DFT results

Calculations on SrIn$_{2}$CrF$_{8}$ (P-1) with r²SCAN+U yield a Cr–F nearest-neighbor distance of 1.94 angstrom, an In–F nearest-neighbor distance of 2.12 angstrom and a Sr–F nearest-neighbor distance of 2.41 angstrom.

Calculations on TiFeNi6 (P4/mmm) with r²SCAN+SOC yield a spin-only saturation magnetization μ₀M_s of 0.69 T.

With optB88-vdW, we obtain for ordered Cd$_{0.25}$Hg$_{0.5}$Zn$_{0.25}$S (I-42m) a m$_{h}$* (harmonic average over directions) of 0.140 mₑ.

With r2SCAN, we obtain for GaSi23 (Pm-3n) a bulk modulus of 83 GPa.

With vdW-DF2, we obtain for BaSnTeO$_{6}$ (P-6c2) a cell volume per atom of 17 A^3/atom.

Calculations on B2 CoSi with r2SCAN yield a shear modulus μ of 92.3 GPa, a modulus of elasticity of 242 GPa, a Poisson ratio (ν) of 0.31, a density of 6.85 g/cm^3, a bulk modulus under hydrostatic loading of 216 GPa and a universal anisotropy index A^U of 0.06. In experiments on CoSi (B20, P213), the density is 6.5 g/cm³. In experiments on CoSi (P213), the bulk modulus is 207 GPa.

Calculations on Ga$_{2}$CrS$_{4}$ (P-1) with r²SCAN+rVV10 yield an effective electron mass at 26° to the b* axis of 0.24 mₑ, an electron effective mass m$_{e}$* at 23° from a of 0.43 mₑ and an electron effective mass at 7° from the normal to the ab plane of 0.89 mₑ.

Calculations on n-type conduction in BaSn$_{2}$IF$_{5}$ (Pmma) with r²SCAN+SOC yield a thermopower at 300 K for a doping level of 1e+18 cm⁻³ of -418 μV K⁻¹, a thermopower at 300 K for a doping level of 1e+19 cm⁻³ of -226 μV K⁻¹, a thermopower at 300 K for a doping level of 1e+20 cm⁻³ of -82 μV K⁻¹ and a thermopower at 300 K for a doping level of 1e+21 cm⁻³ of -60 μV K⁻¹.

Calculations on HgZn$_{5}$S$_{3}$Se$_{3}$ (P3m1) with evGW0@r²SCAN yield a computed band gap of 2.0 eV.

With rVV10, we obtain for CGa$_{4}$Cl$_{6}$O (R3m) a heat of formation of -0.9 eV atom⁻¹.

Calculations on AgTeO$_{4}$ (P2$_{1}$/c) with r2SCAN yield an average phonon frequency ⟨ω⟩ of 356 1/cm, a first-moment Debye temperature of 682 K, a largest gap in the phonon spectrum of 43 1/cm, a ZPE of 66.2 meV atom⁻¹ and a c$_{v}$ at 298 K of 0.382 J/g·K.

With r²SCAN+rVV10, we obtain for Ba5Bi2O2 (P4/mmm) a hydrostatic pressure coefficient of the energy gap of -22.3 meV/GPa, a computed change in band gap per unit volumetric strain of 0.90 eV, a computed hydrostatic deformation potential of the lowest direct gap (dE/d ln V) of 0.90 eV and a bulk modulus under hydrostatic loading of 40.3 GPa.